Computed values

Formula  Symmetry  expt.  Theory  Result
4Hc-TaSe2  P63mc  TaSe2 (P63/mmc): Sommerfeld coefficient 4.5 mJ/(mol K²) (with the Fermi surface partly gapped by charge-density waves, from the heat capacity); TaSe2 (α): density 8.6 g/cm³  r²SCAN+rVV10  distance to the convex hull 0.0 meV atom⁻¹; total density of states (TDOS) at EF 0.45 per eV per atom; unrenormalised electronic heat capacity coefficient 3.18 mJ/(mol K²); density 8.41 g cm⁻³; formation energy with SOC -0.935 eV per atom
alpha-Ta2C  P-3m1  density 15.1 g/cm³ (298 K), formation enthalpy -203 kJ/mol (298 K); Ta2C (hexagonal): cohesive energy 8.58 eV per atom (atomization energy from thermochemical data at 298 K)  r2SCAN meta-GGA  distance to the convex hull 0.0 meV atom⁻¹; atomization energy per atom 8.54 eV per atom; total density of states (TDOS) at EF 0.21 per eV per atom; unrenormalised electronic heat capacity coefficient 1.47 mJ/(mol K²); density 14.99 g cm⁻³; formation energy with SOC -0.713 eV per atom